Simulation summary

DFT-r2SCAN gives MgScCu$_{4}$ (F$\bar{4}$3m, #216) (ε_[111] = -1%, uniaxial) an average volume per atom of 14.2 A^3/atom. r²SCAN+rVV10 gives PdAuBi$_{4}$ (P2$_{1}$/c, #14) an average volume per atom of 26.6 A^3/atom. DFT-PBEsol predicts that Rb2AgRhF6 (Fm-3m) has an average volume per atom of 16.0 A^3/atom. DFT-HSE06 gives Ba$_{3}$Au$_{2}$Hg$_{2}$As$_{4}$ (P$\bar{3}$m1, #164) an average volume per atom of 27.6 A^3/atom. GAM predicts that Ra2YMoO6 (Fm-3m) (-1.5% biaxial strain in the (001) plane) has an average volume per atom of 15.5 A^3/atom. r²SCAN+rVV10 predicts that Cd$_{2}$ZrF$_{8}$·6H$_{2}$O (C2/c, #15) has an average volume per atom of 9.4 A^3/atom. DFT-r2SCAN gives MoCoB (Pnma) an average volume per atom of 10.1 A^3/atom. Experimentally, MoCoB (Pnma) has a volume of 10.26 Å³/atom (diffraction). DFT-r2SCAN gives SrAs (P$\bar{6}$2m, #189) an average volume per atom of 31.0 A^3/atom.